An atomically thin sheet of trigonal CrSCl (space group #156) (2 layers) was studied in HSE06, where its maximum spin magnetic moment on a single atom equals 3.018 Bohr magnetons.

rhombohedral CoFeLa$_2$O$_6$ (space group #148) was studied in r2SCAN, where its maximum spin magnetic moment on a single atom equals 3.880 Bohr magnetons.

Within r2SCAN, a (010) slab of wolframite-type WNiO$_4$ (5.6 Å film) (remark: not the ground state) is found to have a maximum spin magnetic moment on a single atom of 1.675 Bohr magnetons.

CoPt2Pd (space group P4/mmm) (spins up-down-up-down) was studied in WC, where its maximum spin magnetic moment on a single atom equals 1.811 Bohr magnetons.

Within RS-DDH, MnC18N5H16O4 (space group P-1, #2) ([001] axis strained uniaxially by +4.5%) is found to have a maximum spin magnetic moment on a single atom of 3.453 Bohr magnetons.

hexagonal MnRb$_2$F$_6$ (spins ferromagnetic) was studied in r²SCAN+rVV10, where its maximum spin magnetic moment on a single atom equals 2.781 Bohr magnetons.

monoclinic PtVTiTe$_6$ (space group #8) was studied in HSE06+D3(BJ), where its maximum spin magnetic moment on a single atom equals 1.899 Bohr magnetons.

Within rVV10, Se$_{I}$ (site 2 of 2) in rhombohedral SrI$_2$ (space group #166) (1 in 16) (remark: doubtful: two programs disagree under rVV10) is found to have a maximum spin magnetic moment on a single atom of 0.622 Bohr magnetons.

tetragonal Ta$_2$NiO$_6$ (space group #136) was studied in HSE06, where its maximum spin magnetic moment on a single atom equals 1.734 Bohr magnetons. In the lab, it shows an ordered moment of 1.93 μB (for Ni, at 2 K, by neutron diffraction, on a powder).

rhombohedral Fe$_2$BiScO$_6$ (space group #146) (spins alternating (0001) planes) was studied in r2SCAN, where its maximum spin magnetic moment on a single atom equals 3.778 Bohr magnetons and its ΔE relative to the FM-initialized calculation equals -254.9 meV per Fe atom.

Rb2MnI4 (space group I4/mmm) (-1.5% biaxial strain in the (001) plane) was studied in LDA, where its maximum spin magnetic moment on a single atom equals 4.626 Bohr magnetons.

orthorhombic ReV$_3$S$_6$Se$_2$ (space group #44) was studied in HSE06+D3(BJ), where its maximum spin magnetic moment on a single atom equals 1.178 Bohr magnetons.

orthorhombic CrSbSe$_3$ (space group #62) was studied in PBEsol, where its maximum spin magnetic moment on a single atom equals 2.860 Bohr magnetons.

Within r2SCAN, orthorhombic NiSr$_2$TeO$_6$ (space group #71) (spins parallel) is found to have a maximum spin magnetic moment on a single atom of 1.703 Bohr magnetons.

Within HSE12s, a (11$\bar{2}$0) slab of PbSb2O6-type MnSb$_2$O$_6$ (7.8 Å film) is found to have a maximum spin magnetic moment on a single atom of 4.485 Bohr magnetons.

Within HSE06+D3(BJ), triclinic CuSeO$_3$ (space group #2) (at 6 GPa) (remark: not the ground state) is found to have a maximum spin magnetic moment on a single atom of 0.757 Bohr magnetons. As measured, CuSeO3 (monoclinic, P21/c) at ambient pressure has an ordered moment of 0.73 μB (for Cu, 1.5 K, neutron diffraction).

Within PBEsol, tetragonal MoZrHf$_2$O$_8$ (space group #111) is found to have a maximum spin magnetic moment on a single atom of 1.613 Bohr magnetons.

monoclinic MoKRbCl$_4$Br$_2$ (space group #5) (+1.2% uniaxial strain along [001]) was studied in r2SCAN, where its maximum spin magnetic moment on a single atom equals 1.501 Bohr magnetons, its strain-induced change in total energy equals 0.214 meV atom⁻¹ and its applied uniaxial stress (σ > 0 for tension) equals 0.194 GPa.

Within r2SCAN, Ag$_{Mg}$ (site 1 of 2) in rhombohedral WCoMg$_2$O$_6$ (space group #146) (1 in 8) (remark: doubtful: the run may have ended in a false, metastable or unconverged electronic or spin state) is found to have a maximum spin magnetic moment on a single atom of 2.792 Bohr magnetons.

Within PBEsol+SOC, rhombohedral HfMnF$_6$ (space group #148) is found to have a maximum spin magnetic moment on a single atom of 4.577 Bohr magnetons and a maximum absolute local orbital moment of 0.004 Bohr magnetons.

Within LDA, CaMgVI6 (space group P312) is found to have a maximum spin magnetic moment on a single atom of 2.479 Bohr magnetons.

VO2 (space group C2/m) was studied in HISS, where its maximum spin magnetic moment on a single atom equals 0.883 Bohr magnetons.

CsTbS2 (space group P63/mmc) was studied in rMS-RPBEl, where its maximum spin magnetic moment on a single atom equals 5.798 Bohr magnetons.

Within HSE12s, monoclinic Ni$_2$VSe$_6$ (space group #12) is found to have a maximum spin magnetic moment on a single atom of 1.845 Bohr magnetons.